Heat capacity at 300 K: theory against experiment

clinopyroxene ZnSiO3 (C2/c)
- calculated, DFT (r2SCAN): 85 J/(K mol ZnSiO3)
- expt.: 84.8 J/(mol K) (heat capacity, monoclinic, 298 K)

AlH3 (R-3c)
- calculated, DFT-LDA: 39.73 J/(K mol AlH3)
- calculated, DFT (PBEsol): 40.08 J/(K mol AlH3)
- calculated, PET-OMAD-S (machine-learned potential): 41.2 J/(K mol AlH3)
- calculated, DFT (r2SCAN): 38.19 J/(K mol AlH3)
- expt.: 40.2 J/(mol K) (heat capacity, single crystal, 298 K)

α-quartz-type BeF2
- calculated, PET-OMAD-S (machine-learned potential): 51.27 J/(K mol BeF2)
- calculated, DFT (PBEsol): 51.45 J/(K mol BeF2)
- expt.: 51.81 J/(mol K) (heat capacity, 298.15 K, evaluated compilation)
- expt.: 51.84 J/(mol K) (heat capacity, 298.15 K, adiabatic calorimetry)

alpha-quartz GeO2 (P3221)
- calculated, PET-OMAD-S (machine-learned potential): 53.76 J/(K mol GeO2)
- calculated, r2SCAN, quasi-harmonic to first order, at constant pressure, with the electrons' part, if any: 52.5 J/(K mol GeO2)
- calculated, DFT (PBEsol): 53.64 J/(K mol GeO2)
- expt.: 52.1 J/(mol K) (heat capacity, hexagonal)
- expt.: 12.45 cal/(mol K) (heat capacity, hexagonal, 298.15 K)

Ni2B (I4/mcm)
- calculated, DFT (PBEsol): 63.72 J/(K mol Ni2B)
- calculated, r2SCAN, quasi-harmonic to first order, at constant pressure, with the electrons' part, if any: 64.2 J/(K mol Ni2B)
- calculated, PET-OMAD-S (machine-learned potential): 63 J/(K mol Ni2B)
- expt.: 63.6 J/(mol K) (heat capacity, 298 K)

spinel ZnCr2O4
- calculated, r2SCAN, quasi-harmonic to first order, at constant pressure, with the electrons' part, if any: 128.1 J/(K mol ZnCr2O4)
- calculated, PBEsol, quasi-harmonic to first order, at constant pressure, with the electrons' part, if any: 130.2 J/(K mol ZnCr2O4)
- calculated, r2SCAN+U, quasi-harmonic to first order, at constant pressure: 127.4 J/(K mol ZnCr2O4)
- calculated, a learned potential, quasi-harmonic to first order, at constant pressure, on a structure that the potential relaxed and DFT didn't: 126.7 J/(K mol ZnCr2O4)
- expt.: 128.6 J/(mol K) (heat capacity, powder, 298.15 K, DSC)
- expt.: 143.36 J/(mol K) (heat capacity, 298 K)

CaMgSiO4 olivine
- calculated, r2SCAN, quasi-harmonic to first order, at constant pressure, with the electrons' part, if any: 123.2 J/(K mol CaMgSiO4)
- calculated, a learned potential, quasi-harmonic to first order, at constant pressure, on a structure that the potential relaxed and DFT didn't: 121.8 J/(K mol CaMgSiO4)
- expt.: 29.4 cal/(mol K) (heat capacity, 298 K)
- expt.: 29.45 cal/(mol K) (heat capacity, monticellite, 298 K)
- expt.: 123 J/(mol K) (heat capacity, monticellite, 298.15 K)
- expt.: 123 J/(mol K) (heat capacity, 298.15 K, evaluated compilation)

sphalerite ZnTe
- calculated, PET-OMAD-S (machine-learned potential): 48.36 J/(K mol ZnTe)
- calculated, DFT (PBEsol): 48.36 J/(K mol ZnTe)
- calculated, DFT (PBE): 48.7 J/(K mol ZnTe)
- calculated, r2SCAN+rVV10: 48.4 J/(K mol ZnTe)
- calculated, DFT-LDA: 48.22 J/(K mol ZnTe)
- expt.: 11.9 cal/(mol K) (heat capacity)
- expt.: 49.79 J/(mol K) (heat capacity, 298 K)
- expt.: 11.876 cal/(mol K) (heat capacity, 298 K)

ceria (CeO2) (Fm-3m)
- calculated, DFT (r2SCAN): 63.6 J/(K mol CeO2)
- calculated, r2SCAN, quasi-harmonic to first order, at constant pressure, with the electrons' part, if any: 63.6 J/(K mol CeO2)
- expt.: 61.5 J/(mol K) (heat capacity, 298 K)

layered α-LiAlO2
- calculated, PET-OMAD-S (machine-learned potential): 70.6 J/(K mol LiAlO2)
- calculated, DFT (PBEsol): 69.4 J/(K mol LiAlO2)
- calculated, PBEsol, quasi-harmonic to first order, at constant pressure, with the electrons' part, if any: 70.8 J/(K mol LiAlO2)
- expt.: 67.83 J/(mol K) (heat capacity, α, 298.15 K)

alpha-Ta2C
- calculated, DFT (PBEsol): 59.79 J/(K mol Ta2C)
- calculated, PBEsol, quasi-harmonic to first order, at constant pressure: 60 J/(K mol Ta2C)
- calculated, r2SCAN, quasi-harmonic to first order, at constant pressure, with the electrons' part, if any: 60.3 J/(K mol Ta2C)
- calculated, r2SCAN, quasi-harmonic to first order, at constant pressure: 60.3 J/(K mol Ta2C)
- calculated, DFT (r2SCAN): 60.3 J/(K mol Ta2C)
- calculated, PET-OMAD-S (machine-learned potential): 59.61 J/(K mol Ta2C)
- expt.: 14.6 cal/(mol K) (heat capacity)
- expt.: 60.95 J/(mol K) (heat capacity, 298.15 K)
- expt.: 60.9 J/(mol K) (heat capacity, hexagonal, 298 K)

rock-salt NaBr (Fm-3m)
- calculated, DFT (PBE): 52.18 J/(K mol NaBr)
- calculated, PET-OMAD-S (machine-learned potential): 51.56 J/(K mol NaBr)
- calculated, DFT (PBEsol): 51.46 J/(K mol NaBr)
- calculated, DFT-LDA: 50.78 J/(K mol NaBr)
- expt.: 52.3 J/(mol K) (heat capacity, 298.15 K)